First-principles data

1. hexagonal TaSi2: r²SCAN elastic tensor component C11 383 GPa, elastic tensor component C12 75.9 GPa, elastic tensor component C13 92.3 GPa, elastic tensor component C33 493 GPa, elastic tensor component C44 149 GPa [experiment: C11 375.3 GPa (resonant ultrasound spectroscopy), C12 78.4 GPa (resonant ultrasound spectroscopy), C13 90.1 GPa (resonant ultrasound spectroscopy), C33 467.7 GPa (resonant ultrasound spectroscopy), C44 143.7 GPa (295 K, resonant ultrasound spectroscopy)]
2. Ti2AsTe2 [R-3m, no. 166]: r2SCAN+rVV10 elastic tensor component C11 129 GPa, elastic tensor component C12 33.4 GPa, elastic tensor component C13 20.7 GPa, elastic tensor component C33 45.6 GPa, elastic tensor component C44 17.4 GPa, elastic tensor component C14 -6.6 GPa
3. C15H22O [P2_1, no. 4]: r2SCAN+rVV10 elastic tensor component C46 -0.4 GPa
4. Zr4MnNiP2 [Pm]: r²SCAN elastic tensor component C46 9.3 GPa